DFT results

1. LiMnF₄·H₂O in Pnma: r2SCAN+U ratio of bulk modulus to shear modulus 1.59, speed of longitudinal sound waves 5.53 km/s, transverse acoustic velocity 3.24 km/s, vm 3.59 km/s, characteristic Debye temperature Θ 499 K, minimal lattice thermal conductivity (k_min) 1.5 W m-1 K-1
2. RbBe2NpCl8 in R-3: HSE06 calculated smallest direct band-gap energy Eg,dir 3.89 eV
3. ZnIn2Te4 in I-4, interstitial H: r2SCAN, against HSE06's band edges donor level below the CBM 0.52 eV, acceptor ionization energy 1.17 eV, depth ΔE of the deepest defect level from the closer of Ec and Ev 0.52 eV, formation energy of H_i⁺ at the VBM 0.79 eV
4. Cu6InGe in P4/mmm: r2SCAN+rVV10 formation enthalpy 0.02 eV atom⁻¹
5. V₂Pd in P4/nmm: r2SCAN electronic density of states near the Fermi level (within about 0.2 eV) 0.871 states/eV per atom
6. Mg₄SnS₆ in Cc: r2SCAN shifted to the HSE06 gap long-wavelength limit of the optical refractive index n∞ 2.14, high-frequency dielectric constant 4.59, index of refraction at 589 nm 2.23, long-wavelength Δn 0.092, birefringence at 589 nm 0.111, Abbe coefficient 18
7. ZnO in F4̄3m, uniaxial strain ε = -1.2% along [001]: PET-OMAD-S (machine-learned potential) strain energy 0.300 meV per atom, uniaxial stress (tension positive) -0.659 GPa
8. Ti₂PtGa in P4/mmm: r2SCAN plasma energy 4.60 eV, √⟨v_F²⟩ 4.64 ×10⁵ m/s, figure of merit ρ0λ 11.2 ×10⁻¹⁶ Ω m², ωp,min 3.63 eV, plasma frequency along the direction where it is highest 5.02 eV, electrical resistivity times electron mean free path (ρ·λ) for transport along the best axis 9.43 ×10⁻¹⁶ Ω m²
9. Ca₂GeSi₂ in C2/m: r2SCAN Vzz(Ge) -6.39 ×10²¹ V/m², EFG asymmetry parameter η at the Ge site 0.81, magnitude of CQ(Ge) 30.3 MHz, highest-frequency Ge NQR line 4.77 MHz
10. YbPd₂Sn in Fm3̄m: r2SCAN occupation n_5d per Yb atom 2.0, mean energy of the filled ytterbium 5d states measured from the Fermi level -3.53 eV, occupation n_4f per Yb atom 13.6, mean energy of the filled ytterbium 4f states measured from the Fermi level -0.82 eV, occupation n_4d per Pd atom 9.3, mean energy of the filled palladium 4d states measured from the Fermi level -3.16 eV
11. Pb(001) on Pb-terminated tetragonal perovskite-type PbTiO₃(100): r2SCAN+rVV10 (remark: this method failed a lab check: a work of adhesion's change between two substrates) work of separation 0.37 J m-2, Wad (capped at 2γ_metal) 0.37 J m-2, wetting angle 102 °
12. Ti2CrMn5B2 in P4/mbm: r2SCAN elastic tensor component C11 291 GPa, elastic tensor component C12 62.8 GPa, elastic tensor component C13 82.7 GPa, elastic tensor component C33 195 GPa, elastic tensor component C44 139 GPa, elastic tensor component C66 136 GPa
13. IrPtCuAl in F-43m: N12 wavenumber of the lowest-lying optical phonon at the Brillouin zone centre (negative if imaginary) 130.9 cm⁻¹
14. (213̄1) Mg₆Zn₇SnTe₇Se₇ surface in R3: r2SCAN E_surf 0.44 J m-2
15. TeO₂ in Pbca: HSE06+D3 calculated smallest direct band-gap energy Eg,dir 3.42 eV, density 6.17 g/cm³, decomposition energy (negative if stable) 76 meV per atom; vs experiment: optical gap 3.7 eV (optical absorption), density 5.9 g/cm³ (tellurite, specific gravity of mineral)
16. Y₃SbO₇ in Cmcm: r2SCAN mean atomic volume 13.2 Å^3/atom
17. MgHg₄S₅ in P3m1, uniaxial strain ε = -1% along [11̄00]: PBEsol mean atomic volume 24.9 Å^3/atom
18. In₇Se₂S₇ in C2/m: r2SCAN+rVV10 smallest principal value of ħω_p 2.15 eV, ωp,mid/ωp,max (principal values) 0.67, planar-surface αs 62 %, T_vis (daylight, 200 nm thick film) 9 %, −ε1/ε2 at 555 nm 0.00, reflectivity at 555 nm 18 %
19. Au₂Al, (001) thin film, roughly 11 angstroms thick: WC+SOC electronic density of states near the Fermi level (within about 0.2 eV) 0.315 states/eV per atom
20. amorphous HfO2, interstitial Ti, mean over sites: HSE06 (remark: this method missed its lab check; a learned potential made the glass; only 2 of 5 sites gave a value) vertical defect level above Ev, charge state +2 to +1 5.32 eV, energy separation from the vertical +2 → +1 level up to the conduction band edge 0.37 eV, vertical defect level above Ev, charge state 0 to +1 4.01 eV, energy separation from the vertical 0 → +1 level up to the conduction band edge 1.58 eV
21. trigonal BaSi2 in P-3m1: r2SCAN absorption cross section per unit volume of a small sphere in water from 400 to 700 nm 12 μm²/μm³, absorption cross section per unit volume of a small sphere in water from 700 to 1350 nm 6.4 μm²/μm³
22. Zn₄Cu₃ in I4/mmm: PBEsol wavenumber of the lowest-lying optical phonon at the Brillouin zone centre (negative if imaginary) 87.83 cm⁻¹
23. Zn₂Si in R3̄m: optB88-vdW formation enthalpy 0.19 eV atom⁻¹
24. In₂MoO₆ in P321: r2SCAN+rVV10 calculated band gap Eg 2.42 eV
25. Pt3ZnSi5 in C2/c: r2SCAN Pt 5d partial density of states at the Fermi level per eV per Pt atom 0.11, Zn 3d partial density of states at the Fermi level per eV per Zn atom 0.009, Si 3p partial density of states at the Fermi level per eV per Si atom 0.20
26. NpAmO5 in C2/c: r2SCAN mean atomic volume 15.5 Å^3/atom
27. (001) BaMgS₂ surface in Pmmn, film 9.4 angstroms in thickness: HSE06+BSE binding energy of the first direct exciton 0.759 eV, excitation energy of the lowest-lying bright excitonic state 2.470 eV
28. SbAsTe₃ in C2/m, p-type carriers: r2SCAN with spin–orbit coupling (remark: The undoped crystal's own electrons and holes change the coefficient by 10 μV/K or more up to 10¹⁸ per cm³ at 300 K, up to 10¹⁹ at 600 K and up to 10²⁰ at 900 K, and the second set's often at heavier doping and lower temperature too. Those values, of which some even have their sign reversed, hang on the gap, and on giving electrons and holes the same relaxation time. r2SCAN usually makes a gap too narrow. HSE06 gives these bands a gap of 0.35 eV) maximum power factor divided by relaxation time at 300 K 15 ×10¹⁰ W/(m K² s), maximum power factor divided by relaxation time at 600 K 37 ×10¹⁰ W/(m K² s), maximum power factor divided by relaxation time at 900 K 57 ×10¹⁰ W/(m K² s)
29. MgSnSb2 in I-42d: r2SCAN+rVV10 density of states effective mass for electrons 0.097 m₀, effective density of states for electrons at T = 300 K 7.6e+17 cm^-3, E_CB2 − E_CB1 0.55 eV, mh* 0.39 m₀, hole density-of-states effective mass 0.51 m₀, NV (300 K) 9e+18 cm^-3
30. fibrous red P in P1̄, at 600 kelvin: r2SCAN+rVV10 third-order force as a percentage of the second-order force for classical thermal displacements 20, four-phonon percentage of the total scattering rate of heat-carrying phonons 17, percent of lattice heat conduction due to interband phonon tunneling 10
31. Cu₆TaVSe₈ in P4̄m2: r2SCAN mean atomic volume 22.2 Å^3/atom
32. LaRhS3 in Pnma, (100) surface, ending in half a plane of S over La: r2SCAN depth of empty surface states below the conduction band minimum 0.15 eV, azimuthally averaged tensile surface stress 1.0 N/m